## monoclinic NaHS3 (P2_1)
r²SCAN shifted to the HSE06 gap results
n(589 nm) at 6° from c: 2.02
index of refraction at 589 nm approximately perpendicular to the bc-plane: 2.30
refractive index along the b axis at 589 nm: 2.33

## SiS2 (Ibam), at 6 GPa
HSE06+D3(BJ) results
remark: without LO-TO splitting
highest-frequency Γ mode without LO–TO splitting: 667 cm^-1
experimental value: SiS2 (bulk chain structure of edge-sharing tetrahedra, Ibam) at ambient pressure: highest zone-centre phonon = 630 cm⁻¹ (Raman)